HfCu$_2$In in Fm$\bar{3}$m was studied in PET-OMAD-S (machine-learned potential), where its lowest zone-centre optic mode frequency (negative when imaginary) equals 133.7 cm-1, its mean coefficient of linear thermal expansion at T = 300 K equals 13.98 10⁻⁶/K, its Grüneisen parameter at 300 K equals 2.079, its constant-pressure heat capacity (Cp) at 300 K equals 98.92 J/(mol K) and its S at 298.15 K equals 156.32 J/(mol K).
Within a learned potential, harmonic, at constant volume, on a structure that the potential relaxed and DFT didn't, Mo3SiTe3 in P63/m (element: Te) is found to have a harmonic vibrational heat capacity at T = 298 K using a machine-learning force field (MLFF) of 161.7 J/(mol K).
Within GGA-PBEsol, Pb$_2$SnS$_3$ in P$\bar{3}$m1 is found to have a lowest zone-centre optic mode frequency (negative when imaginary) of 47.92 cm-1, a mean coefficient of linear thermal expansion at T = 300 K of 21.36 10⁻⁶/K, an α$_{⊥c}$(300 K) of 22.77 10⁻⁶/K, an α$_c$ at 300 K of 18.55 10⁻⁶/K, a Grüneisen parameter at 300 K of 2.413 and a constant-pressure heat capacity (Cp) at 300 K of 151.68 J/(mol K).
L12 ScAl3 in Pm-3m was studied in GGA-PBEsol, where its lowest zone-centre optic mode frequency (negative when imaginary) equals 240.6 cm-1, its mean coefficient of linear thermal expansion at T = 300 K equals 12.61 10⁻⁶/K, its Grüneisen parameter at 300 K equals 1.569, its constant-pressure heat capacity (Cp) at 300 K equals 91.16 J/(mol K) and its S at 298.15 K equals 93.56 J/(mol K). In experiments on ScAl3 (Pm-3m), the linear thermal expansion coefficient is 16 10⁻⁶/K (polycrystal, 298 to 1173 K, push-rod dilatometry).
Within a learned potential, quasi-harmonic to first order, at constant pressure, on a structure that the potential relaxed and DFT didn't, MgNb2CN2 in P-3m1 is found to have a molar heat capacity C$_p$ at 300 K using a machine-learning force field of 112.2 J/(mol K).
Within PBEsol, harmonic, at constant volume, BiZnO$_2$Cl in P4mm is found to have a PBEsol harmonic phonon heat capacity C$_V$ at 298 K of 108.5 J/(mol K).
Li2MoO3 in C2/m was studied in harmonic phonons (r2SCAN+U, with PBEsol+U's Born charges), where its phonon heat capacity at 298 K in the harmonic approximation (r2SCAN+U) equals 114.6 J/(mol K).
CaNb$_2$N$_2$ in R$\bar{3}$m was studied in PET-MAD, harmonic (on a structure that the potential relaxed and DFT didn't), where its upper-to-lower edge frequency ratio of the lowest phonon band gap (machine-learning potential, 1 if no gap) equals 1.07, its MLIP zero-point energy E$_{ZPE}$ equals 58.4 meV/atom, its harmonic lattice entropy at 298 K from ML force field phonons equals 101.0 J/(mol K) and its harmonic vibrational heat capacity at T = 298 K using a machine-learning force field (MLFF) equals 101.5 J/(mol K).
Within PBEsol+DMFT at 600 K with a fixed double counting, CsNi$_2$S$_2$ in I4/mmm (double counting: fixed, kelvin: 600) is found to have a share of the density of states projected onto magnetic ions at the poorer gap edge in dynamical mean-field theory (0 if there is no gap or a wide band sets it) of 0.0 % and an electronic heat capacity coefficient by DMFT of 26.0 mJ/(mol K²).
Within GGA-PBEsol, 3R-CuAlO$_2$ (external pressure of 4 GPa) is found to have a S at 298.15 K of 63.44 J/(mol K). In experiments on CuAlO2 (R-3m) at ambient pressure, the standard entropy is 67 J/(mol K) (298 K).
W2Mo in P-3m1 was studied in PBEsol, quasi-harmonic to first order, at constant pressure, where its PBEsol specific heat at constant pressure at 300 K equals 72.0 J/(mol K).
LaZrTaO6 in P321 was studied in r2SCAN, harmonic, where its first phonon band gap edge ratio from r2SCAN (upper/lower, 1 when there is no gap) equals 1.04, its r2SCAN ZPE equals 63.2 meV/atom and its r2SCAN vibrational entropy at 298 K equals 194.4 J/(mol K).
Li$_3$LaAs$_2$ in P$\bar{3}$m1 was studied in r2SCAN, harmonic, where its r2SCAN vibrational entropy at 298 K equals 173.4 J/(mol K), its lowest wavenumber of the cell-doubling phonons calculated with r2SCAN (negative if imaginary) equals 52 cm-1, its r2SCAN wavenumber of the highest optical mode at Γ excluding the non-analytical term equals 410 cm-1, its mean vibrational frequency from the r²SCAN functional equals 220 cm-1, its r2SCAN ZPE equals 41.0 meV/atom and its r²SCAN minimum phonon frequency (negative if imaginary, otherwise set to 0) equals 0 cm-1.
ZrRuSb in P6$_3$mc (element: Sb) was studied in PBEsol, harmonic, where its ratio of upper to lower edge frequency of the lowest phonon band gap (PBEsol, 1 if no gap) equals 1, its PBEsol zero-point energy equals 27.7 meV/atom, its vibrational entropy at 298 K (PBEsol) equals 107.7 J/(mol K), its normalized first moment of the Sb partial phonon DOS (PBEsol) equals 154 cm-1, its PBEsol ⟨F⟩ of Sb equals 195 N/m and its PBEsol rms displacement of Sb along one axis at 0 K equals 0.0338 angstrom.
MnB$_2$O$_4$ in I$\bar{4}$ was studied in r2SCAN+U, quasi-harmonic to first order, at constant pressure, where its C$_p$(300 K) from r2SCAN+U equals 98.0 J/(mol K).
Within harmonic phonons (r2SCAN+U, with PBE+U's Born charges), MgCrF$_6$ in R$\bar{3}$ is found to have a r2SCAN+U vibrational entropy S$_{vib}$ at 298 K of 165.6 J/(mol K), a lowest phonon frequency at cell-doubling wave vectors (r2SCAN+U, negative if imaginary) of 81 cm-1, a ratio of upper to lower edge of the lowest phonon band gap (r2SCAN+U, 1 if no gap) of 1.04, an ω$_{max}$(Γ) (r2SCAN+U, no LO-TO splitting) of 654 cm-1, an imaginary soft-mode frequency from r2SCAN with a Hubbard U correction (most negative value, 0 if none) of 0 cm-1 and a r2SCAN+U frequency of the lowest zone-center optical mode (imaginary reported as negative) of 119 cm-1.
SrCuI3 in I-4m2 (element: Sr) was studied in a learned potential, harmonic, on a structure that the potential relaxed and DFT didn't, where its upper-to-lower edge frequency ratio of the lowest phonon band gap (machine-learning potential, 1 if no gap) equals 1, its MLIP zero-point energy E$_{ZPE}$ equals 15.0 meV/atom, its harmonic lattice entropy at 298 K from ML force field phonons equals 271.0 J/(mol K) and its MLIP-predicted mean strontium phonon frequency equals 110 cm-1.
NbSbO$_4$F$_2$ in P1 was studied in PET-OMAD, quasi-harmonic to first order, at constant pressure, on a structure that the potential relaxed and DFT didn't, where its molar heat capacity C$_p$ at 300 K using a machine-learning force field equals 156.8 J/(mol K).
Within GGA-PBEsol, chalcopyrite CuGaTe$_2$ is found to have a lowest zone-centre optic mode frequency (negative when imaginary) of 54.98 cm-1, a mean coefficient of linear thermal expansion at T = 300 K of 8.183 10⁻⁶/K, a Grüneisen parameter at 300 K of 0.917, a constant-pressure heat capacity (Cp) at 300 K of 96.48 J/(mol K) and a S at 298.15 K of 161.04 J/(mol K). Experimentally, CuGaTe2 (I-42d) has a linear thermal expansion coefficient of 6.9 10⁻⁶/K (chalcopyrite, 300 K).
LaNiCuGe2 in I-4m2 was studied in PET-MAD, harmonic (on a structure that the potential relaxed and DFT didn't), where its upper-to-lower edge frequency ratio of the lowest phonon band gap (machine-learning potential, 1 if no gap) equals 1, its MLIP zero-point energy E$_{ZPE}$ equals 26.3 meV/atom, its harmonic lattice entropy at 298 K from ML force field phonons equals 186.0 J/(mol K) and its harmonic vibrational heat capacity at T = 298 K using a machine-learning force field (MLFF) equals 119.5 J/(mol K).
BeTe in F-43m was studied in PET-OMAD-S (machine-learned potential), where its mean coefficient of linear thermal expansion at T = 300 K equals 7.022 10⁻⁶/K, its Grüneisen parameter at 300 K equals 0.798, its constant-pressure heat capacity (Cp) at 300 K equals 41.28 J/(mol K) and its S at 298.15 K equals 53.12 J/(mol K). Experiment gives it a linear thermal expansion coefficient of 7.66 10⁻⁶/K (zinc blende, 300 K).
Within r2SCAN, harmonic, LaIr$_2$Ge$_2$ in P4/nmm (element: Ge) is found to have a first phonon band gap edge ratio from r2SCAN (upper/lower, 1 when there is no gap) of 1.11, a r2SCAN ZPE of 26.6 meV/atom, a r2SCAN vibrational entropy at 298 K of 186.5 J/(mol K), a centroid of the Ge-projected phonon DOS calculated with r2SCAN of 191 cm-1, a ⟨F⟩_Ge (r²SCAN) of 167 N/m and a single-axis r.m.s. atomic displacement √⟨u²⟩ of Ge at T = 0 K (r2SCAN meta-GGA) of 0.038 angstrom.
Y$_3$CuAu$_2$ in P$\bar{3}$m1 was studied in GGA-PBEsol, where its mean coefficient of linear thermal expansion at T = 300 K equals 12.34 10⁻⁶/K, its Grüneisen parameter at 300 K equals 1.752, its constant-pressure heat capacity (Cp) at 300 K equals 152.22 J/(mol K) and its S at 298.15 K equals 292.26 J/(mol K).
LiLuS$_2$ in R$\bar{3}$m was studied in PBEsol, quasi-harmonic to first order, at constant pressure, where its PBEsol specific heat at constant pressure at 300 K equals 94.8 J/(mol K).
Within PET-OMat, quasi-harmonic to first order, at constant pressure, on a structure that the potential relaxed and DFT didn't, LaCuSi in P63/mmc is found to have a molar heat capacity C$_p$ at 300 K using a machine-learning force field of 72.9 J/(mol K).
Within LDA, Mo in Im$\bar{3}$m is found to have a mean coefficient of linear thermal expansion at T = 300 K of 4.784 10⁻⁶/K, a Grüneisen parameter at 300 K of 1.613, a constant-pressure heat capacity (Cp) at 300 K of 23.75 J/(mol K) and a S at 298.15 K of 28.60 J/(mol K). Experiment gives it a linear thermal expansion coefficient of 4.9 10⁻⁶/K (fiber), a Grüneisen parameter of 1.63 (298 K, heat capacity taken from Debye model, expansion and bulk modulus), a heat capacity of 24.1 J/(mol K) (bcc, 293 K) and a standard entropy of 6.83 cal/(mol K) (298 K, low-temperature calorimetry).
Within PBEsol, quasi-harmonic to first order, at constant pressure, with the electrons' part, if any, SrGd2B2N4 in Immm is found to have a PBEsol specific heat at constant pressure at 300 K of 167.4 J/(mol K).
Within PBEsol, harmonic, at constant volume, NaLaS2 in P63mc is found to have a PBEsol harmonic phonon heat capacity C$_V$ at 298 K of 94.4 J/(mol K).
LaNiGe in Pnma was studied in a learned potential, quasi-harmonic to first order, at constant pressure, on a structure that the potential relaxed and DFT didn't, where its molar heat capacity C$_p$ at 300 K using a machine-learning force field equals 75.0 J/(mol K).
rock-salt NaCl in Fm-3m was studied in PET-OMAD-S (machine-learned potential), where its mean coefficient of linear thermal expansion at T = 300 K equals 37.05 10⁻⁶/K, its Grüneisen parameter at 300 K equals 1.549, its constant-pressure heat capacity (Cp) at 300 K equals 50.34 J/(mol K) and its S at 298.15 K equals 72.48 J/(mol K). Measurements on it find a linear thermal expansion coefficient of 41.1 10⁻⁶/K (rocksalt), a Grüneisen parameter of 1.59 (rock salt, 298 K, from expansion, bulk modulus and heat capacity), a heat capacity of 50.5 J/(mol K) (298 K) and a standard entropy of 72.2 J/(mol K) (298.15 K).
Sn$_2$Si in I4$_1$/amd was studied in PET-OMAD-S (machine-learned potential), where its mean coefficient of linear thermal expansion at T = 300 K equals 15.66 10⁻⁶/K, its Grüneisen parameter at 300 K equals 1.756, its constant-pressure heat capacity (Cp) at 300 K equals 73.77 J/(mol K) and its S at 298.15 K equals 128.94 J/(mol K).
Within GGA-PBEsol, rock-salt SnSe is found to have a mean coefficient of linear thermal expansion at T = 300 K of 20.61 10⁻⁶/K, a constant-pressure heat capacity (Cp) at 300 K of 51.14 J/(mol K) and a S at 298.15 K of 94.08 J/(mol K). When SnSe (Pnma) is measured, the standard entropy is 86.2 J/(mol K) (298 K). When SnSe (orthorhombic, Pnma) is measured, the heat capacity is 12.7 cal/(mol K) (300 K).